Simulation summary

tetragonal BaO4W by DFT-HSE06 -> C33 81.7 GPa, C44 27.2 GPa, C66 32.3 GPa
BNbSnTi in P-6m2 by DFT-r2SCAN -> avg. Bader vol. (Ti) 10.4 Å³, avg. Bader vol. (Nb) 14.7 Å³, avg. Bader vol. (Sn) 25.5 Å³, avg. Bader vol. (B) 13.9 Å³
Mg2VNi3Sb3 in Cc by DFT-r2SCAN -> hole mass 3° off [101] 0.45 m_0, hole effective mass along the b axis 0.81 m_0, hole mass 3° off [10−1] 2.7 m_0
NbO6Ra2Sc in Fm-3m by DFT-HSE06 -> calculated min. direct gap 4.25 eV, calculated band gap with SOC 4.19 eV, calculated lowest direct bandgap including spin-orbit interaction 4.19 eV
MnO3Sr in R-3c by DFT-HSE06 (remark: not the ground state) -> atomic volume 11 Å3/atom [expt.: MnO3Sr (P63/mmc): volume 11.64 Å³/atom (diffraction)]
zinc-blende CdSe in F-43m, +1.5% uniaxial strain along [110] by bond-order (force field) -> atomic volume 28 Å3/atom [expt.: unstrained CdSe (P63mc): volume 28.05 Å³/atom (diffraction)]
Sb2Se in C2/m by r2SCAN+rVV10 -> hyperbolic bandwidth 0.00 eV, mean imaginary part of the interband dielectric function from 800 to 2500 nm 45
Ca4SSe3 in P4/mmm, holes by r2SCAN + SOC -> Seebeck coefficient S at T = 600 K and doping concentration 1e+18 cm⁻³ 580 μV/K, Seebeck coefficient S at T = 600 K and doping concentration 1e+19 cm⁻³ 383 μV/K, Seebeck coefficient S at T = 600 K and doping concentration 1e+20 cm⁻³ 196 μV/K, Seebeck coefficient S at T = 600 K and doping concentration 1e+21 cm⁻³ 64 μV/K